Computed values

compound	space group	case	functional	remark	result	measured
α-Mg3Bi2	P-3m1	-	r2SCAN+rVV10	-	nearest neighbours (Mg–Bi) 2.90 Å	-
CsPb2GaCl8	P-1	-	r2SCAN+rVV10	-	field gradient Vzz (Cs) 3.87 ×10²¹ V/m²; field gradient's asymmetry (Cs) 0.74; quadrupole coupling size (Cs) 0.321 MHz; highest NQR line (Cs) 0.065 MHz; field gradient Vzz (Pb) -13.9 ×10²¹ V/m²; field gradient's asymmetry (Pb) 0.86	-
tetragonal LiSc2F7	I-4m2	-	DFT (r2SCAN)	-	net magnetic moment 0.00 μB/atom	-
hexagonal BaCu(CO3)F2	P6_3/m	-	r2SCAN+U	-	mean Bader basin volume (Ba) 22.7 Å³; mean Bader basin volume (Cu) 9.2 Å³; mean Bader basin volume (C) 2.8 Å³; mean Bader basin volume (O) 12.5 Å³; mean Bader basin volume (F) 13.5 Å³	-
triclinic CuBiW2O8	P1	pressure: 5 GPa	DFT (PBEsol)	-	calculated band gap 0.92 eV	CuBiW2O8 (P1) at ambient pressure: band gap = 1.8 eV (powder, UV-visible absorption)
tetragonal FeS	-	neutral vacancy on the sulfur sublattice, under sulfur-rich conditions	r2SCAN+rVV10	-	unrelaxed formation energy 4.01 eV; change of net moment 0.0 μB	-
tetragonal V4CoIr4	I4/mmm	-	DFT (r2SCAN)	-	interband ε2 (0.5 eV) 68; interband ε2 (0.75 eV) 47; interband ε2 (1 eV) 45; interband ε2 (1.25 eV) 48; interband ε2 (1.5 eV) 45; interband ε2 (2 eV) 47	-
CaMg8Ir4	I4/mmm	-	DFT (r2SCAN)	-	absorption of a small sphere in water (400 to 700 nm) 24 μm²/μm³; absorption of a small sphere in water (700 to 1350 nm) 8.0 μm²/μm³	-
trigonal TiTa2W3	P-3m1	-	PET-OMat-S (machine-learned potential)	-	elastic constant C44 59.42 GPa; Poisson's ratio (Hill average) 0.379; longitudinal speed of sound in a polycrystal 4.316 km/s; transverse speed of sound in a polycrystal 1.903 km/s; elastic Debye temperature 249.8 K	-
tetragonal NbNi12Ge3	P4/mmm	-	DFT (r2SCAN)	-	states at the Fermi level per eV per atom of its element (Nb 4d) 0.13; states at the Fermi level per eV per atom of its element (Ni 3d) 0.23; states at the Fermi level per eV per atom of its element (Ge 4s) 0.003; states at the Fermi level per eV per atom of its element (Ge 4p) 0.18	-
tetragonal Ti2Ni2AlBi	I-42d	tellurium incorporated on the bismuth sublattice	r2SCAN with HSE06 band edges	-	transition level above valence band (+1/0) 0.65 eV; transition level below conduction band (+1/0) 0.01 eV	-
hexagonal Mg4Pt2InGe	P-6m2	-	DFT (r2SCAN)	-	states at Fermi level with spin-orbit coupling 0.16 per eV per atom	-
NdOs4As12	Im-3	-	DFT (r2SCAN)	-	nearest neighbours (Os–As) 2.46 Å; nearest neighbours (Nd–As) 3.24 Å	-
NbRuRhPt	Pmmm	-	PET-OMat-S (machine-learned potential)	-	shear modulus (Hill average) 149.1 GPa; Young's modulus (Hill average) 374.6 GPa; Poisson's ratio (Hill average) 0.257; longitudinal speed of sound in a polycrystal 5.804 km/s; transverse speed of sound in a polycrystal 3.321 km/s; elastic Debye temperature 444.3 K	-
orthorhombic CrFeAs2	Pnnm	-	DFT (r2SCAN)	-	field gradient Vzz (As) 7.75 ×10²¹ V/m²; field gradient's asymmetry (As) 0.43; quadrupole coupling size (As) 58.3 MHz; highest NQR line (As) 30.0 MHz	-
LiBO2	I-42d	-	rev-vdW-DF2	-	volume 7.2 Å³/atom	LiBO2 (P21/c): volume = 9.26 Å³/atom (diffraction)
RuPtAl2	P4/mmm	-	optPBE-vdW	-	formation energy -0.92 eV/atom	-
triclinic SrCo2(PO4)2	P-1	-	hybrid DFT (HSE06)	-	sizes of the largest moments within atomic spheres (Co) 2.56 μB	-
trigonal Y2Pt4PbGa	P312	-	DFT (PBEsol)	-	density of states within about 0.4 eV of the Fermi level 0.484 states/eV per atom; energy relative to the P-3m1 order -19.01 meV/atom	-
orthorhombic ZrPt2Cu	Pmmn	-	DFT (r2SCAN)	-	quadrupole coupling size (Cu) 22.5 MHz; highest NQR line (Cu) 11.3 MHz	-
La3Sn4Ge2	C2/m	on the lattice of La3Al4Ge2	hybrid DFT (HSE06)	-	density of states within about 0.2 eV of the Fermi level 0.507 states/eV per atom	-
cubic Li3VS4	P-43m	-	r2SCAN+rVV10	-	formation energy -1.23 eV/atom	-
hexagonal HfAuGa	P-6m2	mobile holes (h⁺)	r2SCAN + SOC	The undoped crystal's own electrons and holes change the coefficient by 10 μV/K or more up to 10²¹ per cm³ at 300 K, up to 10²¹ at 600 K and up to 10²¹ at 900 K, and the second set's often at heavier doping and lower temperature too. Those values, of which some even have their sign reversed, hang on the overlap, and on giving electrons and holes the same relaxation time. HSE06 gives these bands no gap	highest power factor over relaxation time (900 K) 0.050 ×10¹⁰ W/(m K² s)	-
monoclinic Pd3TeS3Se2	Cm	-	r2SCAN+D3(BJ)	-	calculated band gap 0.00 eV	-
TlCuPaS3	Cmcm	-	r2SCAN shifted to the HSE06 gap	-	calculated onset above band gap 0.06 eV; onset of direct absorption at 10 per μm 2.61 eV; direct absorption at 589 nm 0.00 per μm; efficiency of an ideal solar cell 0.5 μm thick by direct absorption 15.3 %	-
NiAs2O6	P-31m	-	r2SCAN+U	-	quadrupole coupling size (As) 16.3 MHz; highest NQR line (As) 8.15 MHz; field gradient Vzz (O) -13.7 ×10²¹ V/m²; field gradient's asymmetry (O) 0.42; quadrupole coupling size (O) 8.51 MHz; highest NQR line (O) 2.47 MHz	-
PbTeO3	P41	Tl on Pb's site	r2SCAN with HSE06 band edges	-	zero phonon line (electron capture at charge 0) 2.65 eV; relaxation energy (electron capture at charge 0) 0.99 eV; mean phonon energy (electron capture at charge 0) 43 meV; classical barrier to nonradiative capture (electron capture at charge 0) 0.70 eV; emission peak if radiative (electron capture at charge 0) 1.66 eV; emission width at 300 K (electron capture at charge 0) 0.59 eV	-
tetragonal Al4PAs2Sb	I-42m	-	DFT (r2SCAN)	-	hole mass (harmonic mean over directions) 0.321 m_e	-
orthorhombic CsFeUSe3	Cmcm	-	r2SCAN+rVV10	-	electrons per atom (filled shells, Cs 5p) 6.0; band centre from the Fermi level (filled shells, Cs 5p) -9.32 eV; electrons per atom (filled shells, Fe 3d) 6.5; band centre from the Fermi level (filled shells, Fe 3d) -2.87 eV; electrons per atom (filled shells, U 6d) 2.5; electrons per atom (filled shells, U 5f) 3.0	-
trigonal Sc2CI2	P-3m1	-	r2SCAN+D4	-	barrier to sliding 0.87 meV/Å²; barrier to sliding, at the harder gap if there are two 0.87 meV/Å²	-
trigonal Na3ReO5	P3_121	-	DFT (r2SCAN)	-	mean electron effective mass 9.70 m_e	-
triclinic C12H10Cl2N2Zn	P-1	-	r2SCAN+rVV10 shifted to the HSE06 gap	-	refractive index at 589 nm (at 46° from c) 1.89; refractive index at 589 nm (at 46° from b) 2.03; refractive index at 589 nm (at 30° from a) 2.18	-